When a Pd2CaSi2(101) slab (No. 139) (terminated by half a plane of Ca, with Pd beneath) is calculated with r²SCAN, the work function is 2.89 eV. When a CrNb3B7(010) slab (No. 63) (terminated by 2 B, with 2 Nb beneath) is calculated with r²SCAN, the work function is 4.45 eV. We ran r2SCAN+D3(BJ)-ATM on an Al6Rh5Ru(001) slab (No. 71) (6.3 Å thick film) and found that its work function is 4.74 eV. We ran optB86b-vdW on a sheet of NbMoS4 (under +4% of biaxial strain in its plane) and found that its work function is 6.26 eV. When a Nb7P4(001) slab (No. 12) (terminated by half a plane of Nb, with NbP beneath) is calculated with r²SCAN, the work function is 3.74 eV. When the (101) surface of CaYMnC2 (Pnma) is calculated with r²SCAN, the work function is 2.81 eV. We ran HISS on the (10-10) surface of Zr3Ti3Ge2Si (P-62m) (12.1 Å film) and found that its work function is 3.47 eV. We ran r²SCAN on an α-cobalt metal(10-10) slab (No. 194) and found that its work function is 4.74 eV. Experimentally, Co (P63/mmc) has a work function of 5 eV (UPS). When the (210) surface of YPdSi2 (Pnma) (ending in Pd over Si) is calculated with r²SCAN, the work function is 4.14 eV. We ran r²SCAN on a GaTi3C2(0001) slab (No. 194) (Ga-terminated, with Ti beneath) and found that its work function is 4.52 eV. When a Zn3Sc3O(110) slab (No. 227) (terminated by half a plane of Zn, with Sc2Zn3O beneath) is calculated with r²SCAN, the work function is 3.61 eV. When a GaFeMn(103) slab (No. 129) is calculated with r²SCAN, the work function is 4.45 eV. We ran r2SCAN+SOC on the (11-20) surface of ScAuGa (P63/mmc) (8.8 Å film) and found that its work function is 4.47 eV. When the (11-26) surface of Ti3SiB4 (P-6m2) is calculated with GGA-PBEsol, the work function is 3.96 eV. When the (10-10) surface of Y3PdPt2In3 (P-62m) (ending in half a plane of YPdIn over In) is calculated with r²SCAN, the work function is 3.84 eV. We ran GGA-PBEsol on an In2Cu2Sb(110) slab (No. 12) (10.5 Å thick film) and found that its work function is 4.36 eV. We ran DFT-LDA on an Y2Sb(100) slab (No. 129) (4.4 Å thick film) and found that its work function is 3.41 eV. We ran r²SCAN on a FeMnTiGe(111) slab (No. 216) (Ti-terminated, with Fe beneath) and found that its work function is 3.58 eV. When a Bi3Zn2Ca2(001) slab (No. 12) (Ca-terminated, with Bi beneath) is calculated with r2SCAN+rVV10, the work function is 4.00 eV. When an InZn2Ca(101) slab (No. 51) (Ca-terminated, with Zn beneath) is calculated with r²SCAN, the work function is 2.79 eV. We ran r²SCAN on a ZnCaGe(10-10) slab (No. 187) (terminated by 3 Ca, with ZnGe2 beneath) and found that its work function is 2.54 eV. When a (100)-oriented film of GaVHf (thickness ≈ 9 Å, indices referred to the ordered cell, In substituted for the outermost Ga) is calculated with HSE12s, the work function is 4.13 eV. We ran vdW-DF2 on the (100) surface of Sc5Bi4Se (I4/mmm) (8.3 Å film) and found that its work function is 3.85 eV. We ran r²SCAN on a (001)-oriented film of lanthanum monosilicide (thickness ≈ 12 Å, Y substituted for the outermost La) and found that its work function is 3.71 eV.